DFT results

r²SCAN gives Y6GeAs3S2 (#12) an Y 4d electron count per atom (filled states) of 2.0, a Ge 4s electron count per atom (filled states) of 1.4, an occupied Ge 4s band center relative to the Fermi level of -8.16 eV, a Ge 4p electron count per atom (filled states) of 3.2, an occupied Ge 4p band center relative to the Fermi level of -1.65 eV and an As 4s electron count per atom (filled states) of 1.5.
r2SCAN+SOC predicts that ScCoSn (#129) has a Co orbital moment for magnetization along the c axis of 0.059 Bohr magnetons and an orbital magnetic moment of cobalt with spins along [1 −1 0] of 0.063 Bohr magnetons.
r²SCAN gives AlB2-type ZrB2 (#191) (uniaxial strain ε = -2.4% along [1-100]) an a of 3.111 angstrom, a c of 3.576 angstrom, a calculated density of 6.177 g/cm^3, an average nearest-neighbor distance ⟨dNN⟩ of 2.030 angstrom, a shortest Zr–X distance (X in the first shell) of 2.527 angstrom and a largest Zr–ligand distance in the first coordination shell of 2.550 angstrom. Experiment gives unstrained ZrB2 (P6/mmm) a = 3.17, c = 3.532 Å (polycrystal, X-ray diffraction) and a density of 6.1 g/cm³ (pore-free).
r²SCAN gives the (001) TmNiGe2 surface (#63) (TmNiGe2-terminated, with TmNiGe2 beneath) a surface energy per unit area of 1.04 J m⁻².
r²SCAN gives HoBi2O4I (#123) (for T = 600 K) a median velocity of phonons carrying heat along the best-conducting direction of 1.7 km s⁻¹ and a median phonon lifetime (heat-carrying modes, κ_max direction) of 3.7 ps.
PBEsol gives Sr2Pt2Cd (#71) an electron-phonon coupling constant λ of 0.260 and a 300 K electron mean free path of 12.33 nm.
r2SCAN+rVV10 gives Tl2AgNp3S8 (#8) an energy above the convex hull of 120 meV atom⁻¹, a crystal binding energy relative to isolated atoms of 4.59 eV per atom, a calculated density of 6.23 g/cm^3 and a ΔHf (incl. SOC) of -1.189 eV per atom.
r²SCAN predicts that LaPd2Sn (#62) has a L* of 77, an a* (CIELAB colour) of 2, a b* of 6 and a CIE 1976 a,b chroma of 6.